DFT results

Y3Mg3Zn2Al [P-62m]
functional: r2SCAN
nearest neighbours (Mg–Zn): 2.83 Å
nearest neighbours (Mg–Al): 2.86 Å
nearest neighbours (Y–Al): 3.12 Å

Na2MoO2Se2 [C2/c], same cell size and shape as Na2MoO2S2
functional: SevenNet-l3i5 (machine-learned potential)
remark: doubtful: it relaxed to a cell whose proportions differ from the given one's by over 8%; without LO-TO splitting
highest zone-center phonon: 927 cm⁻¹

BaAg2Si2 [I4/mmm]
functional: PET-OMat-S (machine-learned potential)
lowest optical phonon at the zone centre (negative if imaginary): 70.40 cm⁻¹

MgRhP [Pnma]
functional: r2SCAN
field gradient Vzz (P): 2.30 ×10²¹ V/m²
field gradient's asymmetry (P): 0.87

SrCu2BSe4 [I-42m]
functional: r2SCAN
reflectance (450 nm): 23 %
reflectance (550 nm): 17 %
reflectance (633 nm): 15 %
reflectance (650 nm): 15 %

LaMgBi2 [P4/nmm]
functional: PBEsol
density: 8.33 g/cm³
energy above competing phases: 10 meV/atom
states at Fermi level: 0.64 per eV per atom

NbNiSn [F-43m]
functional: MACE-MPA-0 (machine-learned potential)
lowest optical phonon at the zone centre (negative if imaginary): 194.9 cm⁻¹

weberite-type La3TaO7 [Cmcm]
functional: HSE06
theoretical least direct gap: 5.40 eV
theoretical band gap with spin-orbit coupling: 5.13 eV
theoretical least direct gap with spin-orbit coupling: 5.31 eV
observed: band gap = 4.6 eV (orthorhombic weberite)

rhombohedral Ba2BiTaO6
functional: PBEsol
electron effective mass: 0.48 electron masses

C2F6Hg2O6S2 [P-1], at 3 GPa
functional: HSE06+D3(BJ)
volume: 13.0 Å³ per atom
observed: C2F6Hg2O6S2 (P-1) at ambient pressure: volume = 15.53 Å³/atom (diffraction)

Y2Ge2O7 [P-1]
functional: r2SCAN
electron effective mass: 0.49 electron masses

KCrVBr6 [P-31c]
functional: r2SCAN+U+rVV10
mean Bader charge (K): 0.86 e
mean Bader charge (Cr): 1.50 e
mean Bader charge (V): 1.37 e
mean Bader charge (Br): -0.62 e

Cu2InAlSeS3 [P1], T = 300 K
functional: r2SCAN
lattice thermal conductivity: 5.6 W/(m K)
isotopically pure lattice thermal conductivity: 5.6 W/(m K)
lattice thermal conductivity in 100 nm grains: 2.3 W/(m K)
lattice thermal diffusivity: 3.1 mm²/s
isochoric heat capacity: 1.83 MJ/(m³ K)
heat capacity weighted anharmonic linewidth percent of frequency: 3.5

Sc4Te5Se [C2/m]
functional: r2SCAN
shear modulus: 28 GPa
Young's modulus: 68 GPa

HfO2 [Pmn21], at 600 K
functional: r2SCAN
lattice thermal conductivity within one 100 nm grain (a): 4.8 W/(m K)
lattice thermal conductivity within one 100 nm grain (b): 3.9 W/(m K)
lattice thermal conductivity within one 100 nm grain (c): 4.9 W/(m K)

cubic KTaO3 (100)/tetragonal PbTiO3 (100)
functional: r2SCAN+rVV10
work of separation: 1.16 J/m²
shortest distance across: 2.00 Å
interface dipole: -2.43 eV

Ni2In2Ge [P-3m1]
functional: r2SCAN
resistivity times mean free path, ρλ (along c): 34.26 10⁻¹⁶ Ω m²

PtSe [P42/mmc], (102) surface, ending in half a plane of Pt over PtSe2, from the bulk band edges
functional: HSE06
surface ionization energy: 5.93 eV

Zn2GeAs4 [Pnma], (001) surface, ending in 2 As over 2 Zn, from the bulk band edges
functional: HSE06
surface ionization energy: 5.08 eV

Li5PS4Cl2 [Amm2], -4.5% uniaxial strain along [010]
functional: r2SCAN
theoretical smallest direct gap: 2.910 eV

AgGeIrO6 [C2/c]
functional: r2SCAN
magnetic moment: 0.00 μB per atom

Sc2Pd9Sb [P4/mmm]
functional: r2SCAN
electrons per atom (filled shells, Sb 5p): 3.0
band centre from the Fermi level (filled shells, Sb 5p): -4.99 eV

Ba2LaRuO6 [C2/m]
functional: r2SCAN
electron effective mass: 1.10 electron masses

Li6SeBr2Cl2 [C2/m]
functional: r2SCAN
nearest neighbours (Li–Cl): 2.34 Å
nearest neighbours (Li–Se): 2.47 Å
nearest neighbours (Li–Br): 2.63 Å